First-principles data

YAuGe in P63mc by MS2 → longitudinal sound speed 4.24 km/s, shear wave velocity 2.35 km/s, Debye temperature θ_D 284 K [experiment: Debye temperature = 289 K (calorimetric, T^3 term of the low-temperature specific heat)]
CrB-type niobium monoboride by vdW-DF2 → longitudinal sound speed 8.07 km/s, shear wave velocity 4.92 km/s, Debye temperature θ_D 707 K [experiment: Debye temperature = 566 K (0 K)]
rock-salt rubidium bromide in Fm3̄m by DFT-PBEsol → longitudinal sound speed 2.60 km/s, shear wave velocity 1.42 km/s, Debye temperature θ_D 132 K [experiment: longitudinal speed of sound = 2.59 km/s (at 298 K), transverse speed of sound = 1.403 km/s (isotropic speed), Debye temperature = 128.5 K (NaCl structure, from elastic constants, zero pressure)]
rock-salt titanium mononitride by SCAN → longitudinal sound speed 10.3 km/s, shear wave velocity 6.12 km/s, Debye temperature θ_D 952 K [experiment: longitudinal speed of sound = 9.4 km/s (Brillouin scattering), transverse speed of sound = 5.72 km/s (Brillouin scattering), Debye temperature = 636 K (B1, calorimetric, computed per mole of metal atoms only, low-temperature specific heat)]
IrSb3 in Im-3 by r2SCAN+D3 → longitudinal sound speed 4.72 km/s, shear wave velocity 2.76 km/s, Debye temperature θ_D 310 K [experiment: longitudinal speed of sound = 4675 m/s (skutterudite, 298 K, ultrasonic), transverse speed of sound = 2717 m/s (skutterudite, 298 K, ultrasonic), Debye temperature = 303 K (skutterudite)]
Th3P4-type La₃Te₄ by rVV10 → longitudinal sound speed 3.48 km/s, shear wave velocity 1.78 km/s, Debye temperature θ_D 183 K [experiment: Debye temperature = 205 K (calorimetric, low-temperature heat capacity)]
SiBOx glass (Si:B = 81:19) by r2SCAN+rVV10 (remark: a learned potential made the glass; the cells have voids) → longitudinal speed of sound 5.49 km/s, shear wave velocity 3.29 km/s